DFT results

According to r2SCAN meta-GGA, layered RhLiO2 [R-3m] (300 K) has a phonon thermal conductivity of 6.3 W m-1 K-1, a κL (isotopically pure) of 6.4 W m-1 K-1, a lattice contribution to the thermal conductivity with 100 nm grains of 5.4 W m-1 K-1, a lattice thermal diffusivity of 1.9 mm²/s, a volumetric specific heat at constant volume of 3.41 MJ/(m³ K) and a heat-capacity-weighted anharmonic phonon linewidth as a percentage of frequency of 6.2.
At the r²SCAN + spin-orbit coupling level, holes in trigonal Bi2LaLi3 [P-3m1] (remark: The undoped crystal's own electrons and holes change the coefficient by 10 μV/K or more up to 10¹⁹ per cm³ at 300 K, up to 10²⁰ at 600 K and up to 10²⁰ at 900 K, and the second set's often at heavier doping and lower temperature too. Those values, of which some even have their sign reversed, hang on the overlap, and on giving electrons and holes the same relaxation time. r2SCAN can close a real gap. HSE06 gives these bands no gap) shows a Seebeck coefficient S at T = 900 K and doping concentration 1e+18 cm⁻³ of -5 μV/K, a Seebeck coefficient S at T = 900 K and doping concentration 1e+19 cm⁻³ of 4 μV/K, a Seebeck coefficient S at T = 900 K and doping concentration 1e+20 cm⁻³ of 80 μV/K and a Seebeck coefficient S at T = 900 K and doping concentration 1e+21 cm⁻³ of 81 μV/K.
According to r²SCAN+rVV10, orthorhombic Sn2Sc2SrSe [Pmmn] has a shear modulus of 33 GPa and a Young's modulus of 85 GPa.
According to r²SCAN+U, monoclinic NiSiO3 [C2/c] has a magnetic moment per atom of 0.00 Bohr magnetons per atom.
According to r²SCAN+rVV10, tetragonal Zn2CdHgTe4 [I-42m] has an E_form of -0.42 eV atom⁻¹.
When Al0.5Ga0.5N (alloy, P63mc) is measured, the electronic permittivity is 4.4 (film, in the basal plane, infrared ellipsometry). According to r2SCAN meta-GGA, monoclinic AlGaN2 [Cm] (+1.5% [100] uniaxial strain) has a lowest zone-centre optic mode frequency (negative when imaginary) of 158.8 cm-1, a direction-averaged optical dielectric constant of 4.787 and a long-wavelength index of refraction (isotropic average) of 2.188.
According to r²SCAN+rVV10, rhombohedral GdCsTe2 [R-3m] has a magnetic moment per atom of 0.00 Bohr magnetons per atom.
At the r2SCAN meta-GGA level, hexagonal SnNaN [P63mc] shows a theoretical band gap of 1.47 eV.